Ti₄C₃N (Pm-3m); DFT (r2SCAN); field gradient Vzz (C): -0.08 ×10²¹ V/m²; field gradient's asymmetry (C): 0.00; field gradient Vzz (N): 0.00 ×10²¹ V/m²
BeAs₂ (C2/c); DFT (r2SCAN); static permittivity: 11.8
trigonal MgCl₂ (0001)/cubic Rb₂TeCl₆ (111) interface; r2SCAN+rVV10; work of separation: 0.200 J/m²; shortest distance across: 3.67 Å; interface dipole: -0.0976 eV
KNaNbOF5 (P4/nmm); DFT (r2SCAN); mean electron mass: 17.00 electron masses
Ru₂VGa (Fm-3m); DFT (r2SCAN); bulk over shear modulus: 1.99; longitudinal sound speed: 6.59 km/s; transverse sound speed: 3.61 km/s; mean sound speed: 4.03 km/s; Debye temperature: 506 K; minimum lattice thermal conductivity: 1.4 W/(m K)
V3B4 (Immm), neutral B vacancy, site 4i at 0 0 0.43, B-rich; DFT (r2SCAN); unrelaxed formation energy: 1.90 eV; change of net moment: 0.0 μB
cubic BaZrO3 (Pm-3m); DFT (r2SCAN) (remark: without LO-TO splitting); top optical phonon: 495 cm⁻¹ [measured: highest zone-centre phonon 516 cm⁻¹ (cubic perovskite, single crystal, infrared reflectivity with Kramers-Kronig analysis)]
pseudowollastonite-type barium germanate, Ge self-interstitial; r2SCAN with HSE06 band edges (remark: further charges may be stable); zero phonon line (hole capture at charge +1): 3.89 eV; relaxation energy (hole capture at charge +1): 1.77 eV; emission peak if radiative (hole capture at charge +1): 2.12 eV; emission width at 300 K (hole capture at charge +1): 0.77 eV
ScPt₉Sn₂ (P4/mmm); DFT (r2SCAN); states at Fermi level with spin-orbit coupling: 0.43 per eV per atom
CaNb2O6 (P-31m); hybrid DFT (HSE06); electronic permittivity: 4.10; refractive index: 2.02; birefringence: 0.382; reflectance below the gap: 0.115; electronic polarisability: 14.5 Å³ per formula unit [measured: CaNb2O6 (Pbcn): refractive index 2.07 (along a, alpha index)]
Sm₃Re₂O₉ (P-1); DFT (r2SCAN); bulk over shear modulus: 2.30; longitudinal sound speed: 5.19 km/s; transverse sound speed: 2.73 km/s; mean sound speed: 3.05 km/s; Debye temperature: 386 K; minimum lattice thermal conductivity: 1.1 W/(m K)
Sn3SbSe6 (P21/m); r2SCAN+rVV10 (remark: metallic, and in good metals electrons carry most of the heat); bulk over shear modulus: 2.43; longitudinal sound speed: 2.89 km/s; transverse sound speed: 1.49 km/s; mean sound speed: 1.67 km/s; Debye temperature: 165 K; minimum lattice thermal conductivity: 0.36 W/(m K)